When neutral Mo on the Te site (Mo(Te)) (next to 3 Mo) in Mo3WS4Te4 (#25) (24 atoms per supercell, pure elements as reference) is calculated with DFT (LDA) (remark: doubtful: it includes the strain energy of another functional's geometry), the energy of formation is 5.0 eV. We ran DFT-HSE06 on the random-alloy phase of Zn0.633Sn0.367O (#186) (remark: The cell didn't keep the structure that is given, since its atoms moved up to 1.8 Å from their sites, the atoms of one kind of site moved 0.42 Å together and it was strained by 6%, so its values are those of a distorted form) and found that its computed band gap with SOC is 1.89 eV. When Na2UHf2Se6 (C2/m) is calculated with r2SCAN+rVV10, the volume is 25 Å^3/atom. When ZrTi3Fe2Al6 (R3m) is calculated with EAM (force field) (remark: doubtful: it relaxed to a cell whose proportions differ from the given one's by over 8%), the bulk modulus B0 is 107 GPa. We ran r2SCAN+rVV10 on In2FeSe4 (#121) and found that its first-order pressure coefficient of the electronic gap is 45.0 meV/GPa, its computed hydrostatic deformation potential of the gap (dE_g/dlnV) is -1.60 eV, its computed volume deformation potential of the minimum direct band gap is -1.84 eV, its volume scaling exponent of the magnetic moment is 0.06 and its bulk modulus (K) is 35.4 GPa. We ran DFT-r2SCAN on Ra3Am2O5Te (Pmmm) and found that its magnetic moment is 0.0 μB/atom. We ran DFT-HSE06 on AlInMg2F8 (#12) and found that its computed electronic band gap is 4.7 eV. We ran DFT-r2SCAN on Cu5Rh (#12) and found that its intraband plasma frequency is 4.78 eV, its root-mean-square Fermi velocity is 5.14 ×10⁵ m/s, its bulk resistivity × electron mean free path is 11.7 ×10⁻¹⁶ Ω m², its plasma frequency along the direction where it is lowest is 4.43 eV, its largest intraband plasma frequency is 5.39 eV and its product of bulk resistivity and mean free path (ρ0λ) along the optimal axis is 9.55 ×10⁻¹⁶ Ω m². We ran DD-RSH-CAM on HfSi5N8 (#82) and found that its computed electronic band gap is 5.4 eV. We ran DFT-r2SCAN on Cu3Pt2La (#65) and found that its volume is 17 Å^3/atom. We ran DFT-r2SCAN on a (001)-oriented AgYSb2 surface (#129) (top layer 2 Sb, then Y and, on the other side, top layer Y, then Sb) and found that its average surface energy is 0.91 J/m2 and its average tensile surface stress (τ11 + τ22)/2 is -0.2 N/m. We ran r2SCAN+rVV10 on TeSe2 (#164) and found that its distance between the nearest tellurium and selenium atoms is 2.82 angstrom. When AlV2 (#63) ((010) biaxial strain, ε = +1%) is calculated with DFT-r2SCAN, the lattice parameter a is 4.293 angstrom, the lattice parameter b is 9.262 angstrom, the lattice constant c is 4.203 angstrom, the crystallographic density Dx is 5.122 g/cm³, the average nearest-neighbor distance is 2.561 angstrom and the smallest first-neighbour distance of vanadium is 2.543 angstrom. When InNiGe (#216) is calculated with optPBE-vdW, the density of states within about 0.2 eV of the Fermi energy is 0.390 states/eV per atom, the average Fermi velocity is 8.341 10⁵ m/s, the Hill shear modulus is 26.12 GPa, the aggregate Young's modulus Y (VRH) is 70.96 GPa, the c11 is 131.2 GPa and the c12 is 59.61 GPa. In experiments on Ba2NO6H3 (P-62m), the size of the birefringence is 0.08 (at 589.6 nm, retardation in a polarizing microscope). When Ba2NO6H3 (#189) is calculated with DFT-HSE06, the ion-clamped dielectric constant is 2.66, the refractive index (RI) is 1.63, the birefringence Δn is 0.050, the below-gap reflectance is 0.058 and the αel is 13.5 Å³ per formula unit. When CdMgO2 (#122) is calculated with DFT-r2SCAN, the largest electro-optic tensor element rij is 2.75 pm/V, the maximum electro-optic figure of merit n³r is 21.0 pm/V and the highest n³r normalized by the relative permittivity in the field direction is 2.74 pm/V. When Cr2Zn2O7 (#15) is calculated with r2SCAN+U, the bulk modulus divided by modulus of rigidity is 1.88, the longitudinal elastic wave velocity (vl) is 4.82 km s⁻¹, the shear sound velocity is 2.69 km s⁻¹, the average sound velocity is 3.00 km s⁻¹, the θ_Debye is 383 K and the minimum lattice thermal conductivity is 1.0 W/(m K). We ran r2SCAN with HSE06 band edges on a P-site vacancy (V(P)) in FeSi4P4 (#1) (1a position (0.76, 0.64, 0.56), optimal growth conditions for forming this defect) (remark: further charges may be stable) and found that its energy of defect formation with the Fermi level at the gap centre is 2.61 eV. We ran DFT-r2SCAN on CuCaF5 (#14) and found that its formation enthalpy is -2.8 eV atom⁻¹. We ran DFT-r2SCAN on AlPtSm (#62) and found that its DOS(EF) (with SOC) is 0.56 per eV per atom. We ran DFT-HSE06 on (H3O)In(HPO3)2 (P63mc) and found that its computed minimum vertical gap between the valence and conduction bands is 5.92 eV and its computed band gap with SOC is 5.92 eV. When YbNiSn (Pnma) is calculated with DFT-r2SCAN (remark: metallic, and in good metals electrons carry most of the heat), the bulk modulus divided by modulus of rigidity is 2.43, the longitudinal elastic wave velocity (vl) is 3.65 km s⁻¹, the shear sound velocity is 1.88 km s⁻¹, the average sound velocity is 2.10 km s⁻¹, the θ_Debye is 231 K and the minimum lattice thermal conductivity is 0.56 W/(m K). We ran r2SCAN with HSE06 band edges on O vacancy in Ca4P6O19 (P-1) (site 2i at 0.18 0.97 0.44, in the growth that favours it most) (remark: further charges may be stable) and found that its formation energy at the VBM for charge state +2 is -2.93 eV, its formation energy at the VBM for charge state +1 is -0.82 eV and its formation energy at the VBM for charge state 0 is 1.84 eV. When a (001)-oriented La3SbO7 surface (#63) (top layer 2 O, then LaSb, from the bulk band edges) is calculated with DFT-r2SCAN, the E_vac − E_VBM is 6.1 eV.